Simulation summary

| Formula | Symmetry | Case | Method | Result | experiment |
|---|---|---|---|---|---|
| YAuSb2 | P4/nmm, #129 | - | DFT (r2SCAN) | shear modulus μ 26 GPa; Young modulus 71 GPa | - |
| NiGeS | Pca21, #29 | - | DFT (r2SCAN) | density 6.11 g/cm3; energy above the convex hull of competing phases -47 meV per atom; crystal binding energy relative to isolated atoms 4.24 eV/atom | - |
| fluorite-type nickel disilicide | - | ε = -2.25% along [001], all other strain components zero | DFT (PBE) | DOS within ~0.2 eV of EF 0.294 states/eV per atom; mean carrier speed at the Fermi energy 6.720 10⁵ m/s; free-carrier plasma energy averaged over all directions 5.562 eV; Drude ħω_p (ab-plane component) 5.614 eV; ωp ∥ c 5.457 eV; ρ × λ (directional average) 12.86 10⁻¹⁶ Ω m² | unstrained NiSi2 (Fm-3m): plasma energy 4.6 eV |
| KBr2 | I4/mmm, #139 | - | r2SCAN+rVV10 | E_form -1.28 eV/atom | - |
| LiH2Cl3 | C2/c, #15 | - | DFT (LDA) | TD-DFT optical penetration depth δp at λ = 30.4 nm 328.8 nm; TD-DFT optical penetration depth δp at λ = 58.4 nm 13.0 nm; reflectance at a wavelength of 30.4 nm from time-dependent density functional theory 0.26 %; reflectance at a wavelength of 58.4 nm from time-dependent density functional theory 7.3 %; ratio of the absorption depth at 30.4 nm to that at 58.4 nm 25.3 | - |
| CrB-type strontium monosilicide | Cmcm, #63 | - | DFT (PBEsol) | phonon-limited resistivity along the most conductive direction at room temperature 22.47 μΩ cm; electrical resistivity anisotropy ratio (max/min) 3.56; resistivity due to phonon scattering at 77 K, calculated with Ziman's formula 5.11 μΩ cm; temperature coefficient of the phonon-limited resistivity at room temperature 0.38 % per K; electron mean free time in the Drude model at room temperature 19.4 fs; PBEsol plasma energy 2.56 eV | - |
| defect chalcopyrite cadmium gallium telluride | - | - | DFT (PBEsol) | bulk modulus B0 31 GPa | - |
| NbO2(ClO2) | Pc, #7 | - | r2SCAN+rVV10 | total (electronic + ionic) dielectric constant 21.5 | - |
| K2PbO2 | P-1 | - | DFT (r2SCAN) | E_form -1.41 eV/atom | - |
| Al2BP3 | I-4m2, #119 | uniaxial [100] strain of +1% | PET-OMat-S (machine-learned potential) | κl,avg (300 K) 43.59 W m⁻¹ K⁻¹; lattice contribution to the thermal conductivity normal to the c axis at room temperature 47.62 W m⁻¹ K⁻¹; directionally averaged lattice thermal conductivity at room temperature without isotope scattering 43.92 W m⁻¹ K⁻¹ | - |
| KVWO6 | P41 | - | hybrid DFT (HSE06) | calculated Eg 3.94 eV | - |
| LiRh6SiP3 | P-6m2, #187 | - | DFT (r2SCAN) | average volume per atom 13.6 A^3/atom | - |